Q: What does PBEsol give for chromium tetraboride (Immm) (+1.6% uniaxial strain along [100], other dimensions held)?
A: The lowest optical phonon at the zone centre (negative if imaginary) is 393.9 cm⁻¹.

Task: estimate the PBEsol result for RbKGeF6 (P312).
Answer: lowest optical phonon at the zone centre (negative if imaginary) -37.45 cm⁻¹, mean electronic relative permittivity 1.855, long-wavelength refractive index (mean over directions) 1.362 and birefringence (extraordinary less ordinary index) -0.022

Task: estimate the r2SCAN result for CaZnHf₂O₆ (Imm2).
Answer: lowest optical phonon at the zone centre (negative if imaginary) -75.17 cm⁻¹, mean electronic relative permittivity 4.320 and long-wavelength refractive index (mean over directions) 2.078

Task: estimate the r2SCAN result for NiAuIn₂ (P-3m1).
Answer: lowest optical phonon at the zone centre (negative if imaginary) 102.2 cm⁻¹

Q: What does SevenNet-0 (machine-learned potential) give for Fe7Mn (Im-3m)?
A: The lowest optical phonon at the zone centre (negative if imaginary) is 45.95 cm⁻¹.

Task: estimate the PBEsol result for germanium ditelluride (P-3m1) (on the lattice of PtTe2).
Answer: lowest optical phonon at the zone centre (negative if imaginary) 133.8 cm⁻¹

Q: What does r2SCAN give for SrMg2P2 (P-3m1) (+0.8% uniaxial strain along [0001])?
A: The lowest optical phonon at the zone centre (negative if imaginary) is 126.9 cm⁻¹, the mean lattice thermal conductivity at 300 K is 7.363 W/(m K), the lattice thermal conductivity across the c axis at 300 K is 8.095 W/(m K), the lattice thermal conductivity along the c axis at 300 K is 5.899 W/(m K) and the mean lattice thermal conductivity at 300 K with a single isotope of each element is 7.472 W/(m K).

Q: What does PET-OMat-S+D3(BJ) (machine-learned potential) give for YSi₂NbO₈ (I-4)?
A: The lowest optical phonon at the zone centre (negative if imaginary) is 174.2 cm⁻¹, the mean lattice thermal conductivity at 300 K is 9.349 W/(m K), the lattice thermal conductivity across the c axis at 300 K is 11.28 W/(m K), the lattice thermal conductivity along the c axis at 300 K is 5.493 W/(m K) and the mean lattice thermal conductivity at 300 K with a single isotope of each element is 9.360 W/(m K).

Task: estimate the PBEsol result for GaAl₂PAs₂ (I-4m2) (remark: doubtful: two programs disagree under PBEsol).
Answer: lowest optical phonon at the zone centre (negative if imaginary) 79.77 cm⁻¹

Q: What does r2SCAN give for HT-lithium cobalt oxide (+2.4% uniaxial strain along [1-100])?
A: The lowest optical phonon at the zone centre (negative if imaginary) is 217.2 cm⁻¹, the mean lattice thermal conductivity at 300 K is 27.38 W/(m K), the lattice thermal conductivity across the c axis at 300 K is 37.34 W/(m K), the lattice thermal conductivity along the c axis at 300 K is 7.448 W/(m K) and the mean lattice thermal conductivity at 300 K with a single isotope of each element is 27.95 W/(m K).
As measured, unstrained LiCoO2 (R-3m) has a thermal conductivity of 4 W/(m K) (polycrystal, 280 K, steady-state).

Task: estimate the HSE06 result for LaScGe₂O₇ (C2).
Answer: lowest optical phonon at the zone centre (negative if imaginary) 81.53 cm⁻¹

Q: What does PBEsol give for Ca₃Cu₂Ga (P4/mmm)?
A: The lowest optical phonon at the zone centre (negative if imaginary) is 78.02 cm⁻¹.

Q: What does SevenNet-l3i5 (machine-learned potential) give for famatinite Cu₃SbS₄ (I-42m) (-1% uniaxial strain along [100])?
A: The lowest optical phonon at the zone centre (negative if imaginary) is 59.30 cm⁻¹.

Task: estimate the PBEsol result for ZrNbGaC (P-6m2).
Answer: lowest optical phonon at the zone centre (negative if imaginary) 76.59 cm⁻¹, resistivity from phonons at 300 K (in the basal plane) 40.27 μΩ cm, resistivity from phonons at 300 K (along c) 59.93 μΩ cm, electron-phonon coupling constant λ 0.378 and electrons' mean free path at 300 K 5.636 nm

Q: What does PET-OMat-S (machine-learned potential) give for Lu₃Zn₂Ga (P4/mmm)?
A: The lowest optical phonon at the zone centre (negative if imaginary) is 65.74 cm⁻¹.

Task: estimate the SevenNet-l3i5 (machine-learned potential) result for Mo₂CuC (P6₃/mmc).
Answer: lowest optical phonon at the zone centre (negative if imaginary) 56.23 cm⁻¹